First-principles data

Within r2SCAN+U shifted to the HSE06 gap, MoO(SO4) (P-1) is found to have a direct absorption onset at α = 10 μm⁻¹ of 1.83 eV and a η_max of an ideal 0.5 μm thick solar cell (direct transitions only) of 26.7 %.
B2 CoZr (Pm-3m) was studied in rVV10, where its enthalpy of formation equals -0.3 eV per atom. Measurements on CoZr (Pm-3m) find a formation enthalpy of -71.6 kJ/mol (298 K, direct synthesis calorimetry).
InPt6Pa (P4/mmm) was studied in DFT-r2SCAN, where its unscreened plasma frequency equals 1.22 eV, its v_F,rms equals 4.30 ×10⁵ m/s, its ρ·λ equals 149 ×10⁻¹⁶ Ω m², its lowest free-carrier plasma energy equals 1.05 eV, its highest plasma frequency ω_p in any direction equals 1.30 eV and its ρλ along the most favorable axis equals 130 ×10⁻¹⁶ Ω m².
amorphous germanium-antimony-sulfur (27 at.% Ge, 33 at.% Sb and 40 at.% S) was studied in r2SCAN with HSE06's shift (remark: a learned potential made the glass; this method failed a lab check: Tauc gap, between like materials), where its theoretical Tauc band gap equals 0.588 eV.